barium titanium nitride (BaTiN2) in P4/nmm / r2SCAN+rVV10 / E_form -1.60 eV per atom
Cd5HgS3Te3 in Cm / HSE06 hybrid DFT / E_form -0.56 eV per atom
copper scandium tin selenide (CuScSn2Se5) in Cmc21 / r2SCAN+rVV10 / E_form -0.73 eV per atom
SrMgPF in P4/nmm / DFT (PBEsol) / E_form -2.07 eV per atom
intermetallic Hf3TaSn2 in P-3m1 / revTPSS (remark: doubtful: it includes the strain energy of another functional's geometry) / E_form -0.32 eV per atom
Sc2S2Se in Immm / LAK (remark: doubtful: it includes the strain energy of another functional's geometry) / E_form -2.08 eV per atom
La4SiO2 in Cmcm / r2SCAN+rVV10 / E_form -2.00 eV per atom
intermetallic TiMnCu4In2 in P4/mmm / r2SCAN meta-GGA / E_form -0.10 eV per atom
intermetallic ScHf2Fe in Cmcm / r2SCAN meta-GGA / E_form 0.01 eV per atom
intermetallic CoAuSn2 in P-3m1 / DFT (PBEsol) / E_form -0.19 eV per atom
CaRh2B2 in Fddd / r2SCAN meta-GGA / E_form -0.70 eV per atom
LiHgSI in Pmma / r2SCAN+rVV10 / E_form -0.81 eV per atom
intermetallic YSn in Cmcm / r2SCAN meta-GGA / E_form -0.87 eV per atom
sodium plutonium tin chloride (NaPuSnCl6) in P-31c / r2SCAN+U / E_form -1.89 eV per atom
Sc6SiAs2S3 in C2/m / r2SCAN meta-GGA / E_form -1.74 eV per atom
intermetallic La3RuZn2 in P4/mmm / BEEF-vdW / E_form -0.29 eV per atom
nickel hafnium oxide (NiHfO3) in R-3 / r2SCAN+U / E_form -2.72 eV per atom
Ag2GeTe2O in Cmc21 / MACE-MPA-0 (machine-learned potential) / E_form -0.45 eV per atom
magnesium silicide (Mg5Si) in P4/nmm / r2SCAN meta-GGA / E_form -0.08 eV per atom
manganese nitride (Mn4N3) in I4/mmm / r2SCAN meta-GGA / E_form -0.56 eV per atom
2H-MoTe2 in P63/mmc / r2SCAN+rVV10 / E_form -0.31 eV per atom; vs measured: MoTe2 (P21/m): formation enthalpy -84 kJ/mol (powder, 298.15 K, quoted from O'Hare and Hope)
Tl2Ge3Cl8 in C2/m / r2SCAN+rVV10 / E_form -0.98 eV per atom
Zn2AsCl in P41212 / r2SCAN+rVV10 / E_form -0.60 eV per atom
GaAl2BP4 in Amm2 / DFT-LDA / E_form -0.36 eV per atom